DFT results

Crystal & Symmetry & Method & Result & experimental value \\
\hline
AlCuZr$_{6}$ & I4/mmm & r²SCAN & zz component of the Cu electric-field-gradient tensor in its principal axis system -0.46 ×10²¹ V/m²; (V$_{xx}$ − V$_{yy}$)/V$_{zz}$ at the Cu site 0.00; absolute value of the nuclear quadrupole coupling constant of copper 2.45 MHz; max. NQR freq. (Cu) 1.23 MHz; zz component of the Al electric-field-gradient tensor in its principal axis system -1.00 ×10²¹ V/m²; (V$_{xx}$ − V$_{yy}$)/V$_{zz}$ at the Al site 0.00 & - \\
GaDy$_{3}$O$_{6}$ & Cmc2$_{1}$ & r²SCAN & mean atomic volume 13.2 Å³ per atom & volume = 13.43 Å³/atom (diffraction) \\
Al$_{2}$Ge$_{2}$O$_{7}$ & P2$_{1}$/m & HSE06 & calculated width of the largest electronic gap close to E$_{F}$ 4.997 eV; calculated energy separation between the highest filled and lowest empty states 4.997 eV & - \\
ScBiO$_{4}$ & P2/c & r²SCAN & mean atomic volume 12.6 Å³ per atom & - \\